Computed values

* SnSbSe4 (C2/m): r2SCAN+rVV10 (remark: metallic, and in good metals electrons carry most of the heat) bulk-to-shear modulus ratio 1.72, longitudinal sound velocity 3.17 km/s, transverse elastic wave velocity v_t 1.82 km/s, average sound speed v_avg 2.02 km/s, characteristic Debye temperature Θ 202 K, κ_min 0.43 W m⁻¹ K⁻¹
* BaNb2Xe5F22 (Fmmm): r2SCAN (remark: elastically unstable) stiffness coefficient c44 8.7 GPa, stiffness coefficient c55 10.8 GPa, stiffness coefficient c66 -0.8 GPa
* InGaZnO4 (P2/m), vacancy of O next to a vacancy of O, an ordered alloy: HSE06 (remark: v_O–v_O(+4) may not be converged) E_b (positive if bound) for Fermi level at the valence band maximum -0.51 eV, E_b (positive if bound) for Fermi level in the middle of the gap -0.51 eV
* Zn2In3 (P-3m1): MACE-MPA-0 (machine-learned potential) (remark: doubtful: it relaxed to a cell whose proportions differ from the given one's by over 8%) lowest optical phonon frequency at Γ (imaginary shown as negative) 42.75 cm⁻¹
* Ba2MnTe2F2 (P-4m2): r2SCAN Néel transition temperature 118 K, mean-field ordering temperature 286 K, asymptotic Curie temperature -278 K, bandwidth of spin-wave excitations 32 meV, maximum magnon velocity 14 km/s, spin-wave velocity along the slowest direction 0.91 km/s
* Y3Ni2IrIn3 (P-62m): r2SCAN Re(ε) at 633 nm 0.62, imaginary relative permittivity (2nk) at 633 nm 15
* Li6MoN4 (P42/nmc): r2SCAN ab-plane effective electron mass 1.8 m₀, electron effective mass along the c axis 2.9 m₀
* HfPd12In3 (P4/mmm): r2SCAN formation energy from the elements -0.6 eV/atom
* Ca2Pt2Al3 (C2/m): r2SCAN ρλ along the worst axis 29.9 ×10⁻¹⁶ Ω m²
* I4/mmm TaNi2(110) on P63/mmc WSe2(0001): r2SCAN+rVV10 (remark: this method failed a lab check: work of separation) W_sep 0.969 J m-2
* Na3AgO2 (Ibam), point defect Mg_{Na}, site at 0 0 0.25, multiplicity 4, Wyckoff letter a: r2SCAN with HSE06 band edges E(1+/0) - E_VBM 2.08 eV, E_CBM - E(1+/0) 0.20 eV
* GaAlO3 (P21/m), in the ScAlO3 lattice: r2SCANh calculated VBM–CBM gap 4.1 eV [measured: GaAlO3 (alloy, R-3c): band gap = 6.45 eV (film, XPS energy-loss onset)]
* BaAu2Ga2 (I4/mmm), +1.5% uniaxial strain parallel to [001]: HSE06 lowest optical phonon frequency at Γ (imaginary shown as negative) 54.86 cm⁻¹
* silicon/GeSn (3.125% Sn) heterojunction (substrate: Si0.25Ge0.75(001)): HSE06 with spin–orbit coupling conduction-band offset (second layer minus the first layer) 0.687 eV, valence-band offset (first layer minus the second layer) -0.723 eV, calculated bandgap of the first layer 0.627 eV, calculated bandgap of the second layer 0.591 eV
* Hf2IrIn (P4/mmm): r2SCAN 400–700 nm absorption cross section per volume of a sphere in water in the small-particle limit 12 μm²/μm³, 700–1350 nm absorption cross section per volume of a sphere in water in the small-particle limit 4.4 μm²/μm³
* Sc4SbN3 (P63/mmc), at 600 K: r2SCAN median phonon mean free path for heat conduction 7.2 nm, median group velocity v_g of the heat carriers 2.9 km/s, median phonon scattering time for heat-carrying modes 2.5 ps
* WAu3 (Pmmn): r2SCAN formation energy from the elements 0.5 eV/atom
* tantalum/gallium antimonide (110) contact: r2SCAN interface energy per unit area 0.88 J m-2
* AuAg2Zn (I4/mmm): r2SCAN calculated VBM–CBM gap 0.0 eV
* Co3Pd2Pt3 (P3m1): LDA magnetization M 0.9 μ_B/atom
* cubic KSF (Fm-3m): r2SCAN average Bader charge of K 0.92 e, average Bader charge of Si 3.41 e, average Bader charge of F -0.87 e
* Ag4Al5 (Cm): r2SCAN Re(ε) at 633 nm -23, imaginary relative permittivity (2nk) at 633 nm 28
* Ca2ZrTiSi2O10 (P-1), Eu on Ca's site, in the growth that favours it most: r2SCAN with HSE06 band edges (remark: further charges may be stable) formation energy at the VBM for charge state +1 -2.94 eV, formation energy at the VBM for charge state 0 0.10 eV
* ordered LaAuSn0.5Si0.5 (P3m1): r2SCAN V_zz at the Sn nucleus -2.48 ×10²¹ V/m², Sn-site field-gradient asymmetry parameter 0.00, V_zz at the Si nucleus -2.48 ×10²¹ V/m², Si-site field-gradient asymmetry parameter 0.00